Task: estimate the PET-OMat, quasi-harmonic to first order, at constant pressure (on a structure that the potential relaxed and DFT didn't) result for HfTi2N (space group Cmmm).
Answer: heat capacity at constant pressure at 300 K by a learned potential 84.4 J/(mol K)

Task: estimate the a learned potential, quasi-harmonic to first order, at constant pressure, on a structure that the potential relaxed and DFT didn't result for MgIrAl (space group F-43m).
Answer: heat capacity at constant pressure at 300 K by a learned potential 68.7 J/(mol K)

Task: estimate the PET-OMAD, quasi-harmonic to first order, at constant pressure (on a structure that the potential relaxed and DFT didn't) result for Ca2PdCu2Zn4 (space group C2/m).
Answer: heat capacity at constant pressure at 300 K by a learned potential 217.8 J/(mol K)

Task: estimate the a learned potential, quasi-harmonic to first order, at constant pressure, on a structure that the potential relaxed and DFT didn't result for La2Pd3Ge4 (space group Cmcm).
Answer: heat capacity at constant pressure at 300 K by a learned potential 219.6 J/(mol K)

Q: What does a learned potential, quasi-harmonic to first order, at constant pressure, on a structure that the potential relaxed and DFT didn't give for Li4MnZr2Br12 (space group Cmmm)?
A: The heat capacity at constant pressure at 300 K by a learned potential is 471 J/(mol K).

Task: estimate the a learned potential, quasi-harmonic to first order, at constant pressure, on a structure that the potential relaxed and DFT didn't result for NiPd2Zn4Ga (space group I4/mcm).
Answer: heat capacity at constant pressure at 300 K by a learned potential 196.0 J/(mol K)

Q: What does a learned potential, quasi-harmonic to first order, at constant pressure, on a structure that the potential relaxed and DFT didn't give for yttrium monosilicide (YSi) (space group Pnma)?
A: The heat capacity at constant pressure at 300 K by a learned potential is 46.0 J/(mol K).

Q: What does a learned potential, quasi-harmonic to first order, at constant pressure, on a structure that the potential relaxed and DFT didn't give for YbLuNi2 (space group Fm-3m)?
A: The heat capacity at constant pressure at 300 K by a learned potential is 98.8 J/(mol K).

Q: What does PET-MAD, quasi-harmonic to first order, at constant pressure (on a structure that the potential relaxed and DFT didn't) give for hexagonal lanthanum phosphate (LaPO4)?
A: The heat capacity at constant pressure at 300 K by a learned potential is 105.0 J/(mol K).
Experiment gives LaPO4 (P21/c) a heat capacity of 101.3 J/(mol K) (298 K, calorimetry).

Task: estimate the a learned potential, quasi-harmonic to first order, at constant pressure, on a structure that the potential relaxed and DFT didn't result for ordered CaAgSb0.5As0.5 (space group P3m1).
Answer: heat capacity at constant pressure at 300 K by a learned potential 76.2 J/(mol K)

Task: estimate the PET-OMAD, quasi-harmonic to first order, at constant pressure (on a structure that the potential relaxed and DFT didn't) result for Ba2ZnBi2 (space group Ibam).
Answer: heat capacity at constant pressure at 300 K by a learned potential 126.5 J/(mol K)

Task: estimate the a learned potential, quasi-harmonic to first order, at constant pressure, on a structure that the potential relaxed and DFT didn't result for Y2Os3Al9 (space group Cmcm).
Answer: heat capacity at constant pressure at 300 K by a learned potential 316 J/(mol K)

Task: estimate the a learned potential, quasi-harmonic to first order, at constant pressure, on a structure that the potential relaxed and DFT didn't result for Ni3MnO4 (space group Cmmm).
Answer: heat capacity at constant pressure at 300 K by a learned potential 166.4 J/(mol K)

Task: estimate the a learned potential, quasi-harmonic to first order, at constant pressure, on a structure that the potential relaxed and DFT didn't result for BaMg2Sb2 (space group P-3m1).
Answer: heat capacity at constant pressure at 300 K by a learned potential 120.5 J/(mol K)

Q: What does a learned potential, quasi-harmonic to first order, at constant pressure, on a structure that the potential relaxed and DFT didn't give for PrMgPdZn3 (space group R3m)?
A: The heat capacity at constant pressure at 300 K by a learned potential is 148.8 J/(mol K).

Task: estimate the a learned potential, quasi-harmonic to first order, at constant pressure, on a structure that the potential relaxed and DFT didn't result for Cs4FeS2I2 (space group Immm).
Answer: heat capacity at constant pressure at 300 K by a learned potential 232.2 J/(mol K)